DFT results

r²SCAN gives Zr4C2Bi (R-3m) an Im ε_inter at ħω = 3 eV of 11 and an Im ε_inter at ħω = 5 eV of 10.
LAK predicts that caesium tetrachloromercurate (Pnma) has a volume per atom of 35.8 Å³ per atom. Measurements on Cs2HgCl4 (Pnma) find a volume of 35.76 Å³/atom (295 K, diffraction).
Boltzmann equation in r²SCAN+U predicts that spinel cobalt(II) chromite (remark: without scattering by spins) has a κ_lat anisotropy ratio (max/min) at 300 K from BTE calculations using r2SCAN with a Hubbard U correction of 1.00, a r2SCAN+U BTE phonon thermal conductivity κph in the direction of poorest heat conduction at 300 K of 54.15 W/mK, a directionally averaged κL at 300 K (BTE, r2SCAN+U) of 54.15 W/mK and a r2SCAN+U direction-averaged lattice thermal conductivity κL for 50 nm grains at 300 K of 15.4 W/mK.
HSE predicts that NaLa2IrO6 (P2_1/c) has an optical dielectric constant of 4.81, a refractive index of 2.19, a birefringence δ of 0.127, a below-gap reflectance of 0.140 and an electronic polarizability αe of 17.9 Å³ per formula unit.
r²SCAN gives iridium triarsenide (Im-3) an elastic shear modulus of 97.3 GPa, an E of 238 GPa, a lateral contraction ratio ν of 0.22, a density ρ of 8.97 g cm⁻³, a bulk modulus of 143 GPa and a universal anisotropic index of 0.03. When IrAs3 (Im-3) is measured, the density is 9.12 g/cm³ (skutterudite, 298 K, X-ray density) and the bulk modulus is 150 GPa (skutterudite).
r²SCAN+rVV10 gives Cs2LiCdSb2 (Ibam) a Li quadrupolar coupling constant CQ (absolute value) of 0.066 MHz, a maximum lithium nuclear quadrupole resonance (NQR) frequency of 0.036 MHz, a zz component of the Cd electric-field-gradient tensor in its principal axis system of -2.28 ×10²¹ V/m², a Cd quadrupolar asymmetry parameter ηQ of 0.17, a zz component of the Sb electric-field-gradient tensor in its principal axis system of -8.03 ×10²¹ V/m² and a Sb quadrupolar asymmetry parameter ηQ of 0.51.
HSE predicts that InSbTe2 (R-3m) has a calculated E_gap of 0.00 eV.
r²SCAN+U+rVV10 predicts that KTl2TiBr6 (P-1) has a NN Ti–Br separation of 2.58 Å, a NN K–Br separation of 3.16 Å and a NN Tl–Br separation of 3.30 Å.
r²SCAN+U gives Y2MoO5 (Pnma) an enthalpy of formation of -3.24 eV per atom.
r²SCAN with HSE06 band edges predicts that an oxygen-site vacancy (V_O) in Ca4P6O19 (P-1) (2i site at (0.18, 0.97, 0.44)) (remark: further charges may be stable) has a no. of unpaired electrons for defect charge +2 of 0.00, a no. of unpaired electrons for defect charge +1 of 1 and a no. of unpaired electrons for defect charge 0 of 0.00.
r²SCAN+rVV10 predicts that C7H5N3S2 (P21/c) has a me* at 5° from [10−1] of 1.6 m_0, an electron mass parallel to the b-axis of 4.3 m_0 and a me* at 4° from [101] of 4.7 m_0.
r²SCAN gives a small electron polaron in tetragonal double perovskite barium yttrium tantalate (remark: no self-trapped carrier was found) a self-trapping energy EST of 0.00 eV.